crystal & space group & system & theory & remark & result & expt. \\
\hline
NbNaO$_{3}$ & No. 176 & - & DFT (r2SCAN) & - & theoretical density 4.06 g cm⁻³; cohesive energy 5.89 eV atom⁻¹ & NbNaO3 (natroniobite): density 4.4 g/cm³ (natural mineral, specific gravity) \\
RhFeNa$_{2}$O$_{4}$ & No. 166 & - & r2SCAN+U & - & enthalpy of formation -1.61 eV atom⁻¹ & - \\
TiCoSr$_{2}$O$_{6}$ & No. 127 & - & DFT (r2SCAN) & - & theoretical density 5.52 g cm⁻³; cohesive energy 5.69 eV atom⁻¹ & - \\
ZnTh$_{2}$ & No. 140 & - & DFT (LDA) & - & net magnetization 0.00 μB per atom & - \\
IrOs$_{3}$Gd$_{2}$ & No. 194 & - & DFT (r2SCAN) & - & volume 18.1 Å³ per atom & - \\
AlBiSe$_{3}$ & No. 40 & - & DD-RSH-CAM with spin-orbit coupling & - & offset of the lowest direct gap above the band gap calculated with DD-RSH-CAM 0.29 eV & - \\
B1 ScAs & - & - & DFT (PBEsol) & - & volume 19.8 Å³ per atom & volume 20.39 Å³/atom (diffraction) \\
gamma AlTi & - & - & DFT (LDA) & without LO-TO splitting & top zone-centre optical mode 321 cm^-1 & - \\
AlGaSr & No. 62 & - & DFT (r2SCAN) & - & photon-energy span of the hyperbolic band 0.00 eV; CIELAB chroma 5; CIELAB lightness 81; CIELAB red–green component -4; b* color value (+ yellow, − blue) -1; smallest principal value of ħω_p 1.74 eV & - \\
V$_{2}$ThO$_{7}$ & No. 194 & - & r2SCAN+U & - & theoretical density 3.22 g cm⁻³; decomposition energy (negative if stable) 20 meV/atom & V2ThO7 (β, Pnnm): density 5.15 g/cm³ \\
2H-WS$_{2}$ & No. 194 & atomically thin sheet, thickness 1 layer & rev-vdW-DF2 & - & cleaving energy 0.37 J/m2 & - \\
Al & - & P = 10 GPa & DFT (PBEsol) & - & a-axis length 3.887 Å; theoretical density 3.052 g cm⁻³; ⟨d$_{NN}$⟩ 2.748 Å; distance from aluminum to the closest atom in its first coordination shell 2.748 Å; maximum first-shell Al–neighbour separation r$_{max}$ 2.748 Å; relative volume change -9.233 % & Al (Fm-3m) at ambient pressure: a = 4.05 Å (298 K, 99.996% purity), density 2.6989 g/cm³ (99.996% pure) \\
Ti$_{2}$H$_{3}$ & No. 132 & - & DFT (r2SCAN) & - & net magnetization 0.00 μB per atom & - \\
Mn$_{5}$As$_{3}$ & No. 193 & - & DFT (r2SCAN) & - & enthalpy of formation -0.28 eV atom⁻¹ & - \\
RaLiPo$_{3}$ & No. 63 & - & r2SCAN+rVV10 & - & volume 35.8 Å³ per atom & - \\
Hf$_{2}$SrBaO$_{6}$ & No. 225 & ε$_{biax}$ = +1.5% in the (001) plane & vdW-DF-cx & - & calculated E$_{g}$ (direct) 3.484 eV & - \\
Ta$_{2}$Pb$_{2}$O$_{7}$ & No. 46 & - & hybrid DFT (HSE06) & - & optical dielectric constant 5.32; lowest zone-center optical phonon frequency 0 cm^-1; highest zone-centre vibrational frequency including the LO shift 890 cm^-1 & - \\
MgCdHgSe3 & P3m1 & +1.6% biaxial strain in the (11-20) plane & DFT (PBEsol) & - & strain energy 3.149 meV/atom; average of the two in-plane principal stresses (tension taken as positive) 1.195 GPa & - \\
NbRbOCl$_{4}$ & No. 5 & - & derived from a calculation of effective masses (r2SCAN on HSE06+D3's structure, without spin-orbit coupling) & - & mean in-plane m$_{e}$* (r²SCAN) 1.94 m₀ & - \\
NbCrO$_{4}$ & No. 109 & - & r2SCAN+U & - & theoretical density 5.31 g cm⁻³ & - \\
AgCuMnTe2 & Cc & - & r2SCANh & - & volume 27.1 Å³ per atom & - \\
Pb$_{4}$P & No. 139 & - & DFT (PBE) & - & theoretical density 9.852 g cm⁻³; ⟨d$_{NN}$⟩ 3.201 Å; a-axis length 3.645 Å; cell length c 21.82 Å; mean distance between the phosphorus site and the 8 closest atoms 3.057 Å & - \\
SnNb$_{3}$H & No. 40 & - & DFT (PBEsol) & - & constant-volume pressure rise per kelvin at room temperature from DFT-PBEsol 3.61 MPa/K; abs(mean α$_{L}$) (PBEsol, 300 K) 6.9 ppm/K & - \\
WTl$_{2}$O$_{4}$ & No. 164 & - & hybrid DFT (HSE06) & - & enthalpy of formation -1.60 eV atom⁻¹ & WTl2O4 (phase not stated): formation enthalpy -1159 kJ/mol (298 K) \\
Cs3AsO4 & Imm2 & - & DFT (r2SCAN) & - & volume 24.0 Å³ per atom & Cs3AsO4 (Pnma): volume 23.30 Å³/atom (diffraction) \\
Ti$_{2}$LiCl$_{6}$ & No. 2 & - & r2SCAN+U+rVV10 & - & decomposition energy (negative if stable) 37 meV/atom & - \\
TiSi & No. 65 & Zr$_\text{Ti}$, 1 out of 16 & DFT (PBEsol) & - & a-axis length 3.631 Å; b-axis length 4.165 Å; cell length c 3.794 Å; avg. dopant–NN distance (12 neighbors) 2.804 Å; atomic volume change ΔΩ/Ω$_{0}$ 1.616 % & - \\
Zn$_{3}$Y$_{2}$P$_{4}$ & No. 156 & - & DFT (r2SCAN) & - & net magnetization 0.00 μB per atom & - \\
Al$_{3}$P$_{2}$As & No. 119 & - & DFT (PBEsol) & - & hole effective mass (harmonic mean over directions) 0.306 m₀; Voigt–Reuss–Hill shear modulus 43.58 GPa; E$_{Hill}$ 111.0 GPa; elastic stiffness constant C$_{11}$ 149.0 GPa; elastic stiffness constant C$_{12}$ 34.83 GPa & - \\
AlGa$_{2}$AsSe$_{3}$ & No. 8 & - & r2SCAN+rVV10 & - & net magnetization 0.00 μB per atom & - \\
PbSrS$_{2}$ & No. 141 & - & r2SCAN+rVV10 & - & theoretical density 5.57 g cm⁻³; decomposition energy (negative if stable) 7 meV/atom; cohesive energy 4.38 eV atom⁻¹ & - \\
AlGa$_{3}$N$_{4}$ & No. 8 & (010) face, film 4.7 angstroms in thickness & HSE06@PBE & - & calculated E$_{g}$ (direct) 2.762 eV & AlGa3N4 (alloy, P63mc): band gap 3.95 eV (film, 106 nm, 300 K, spectroscopic ellipsometry) \\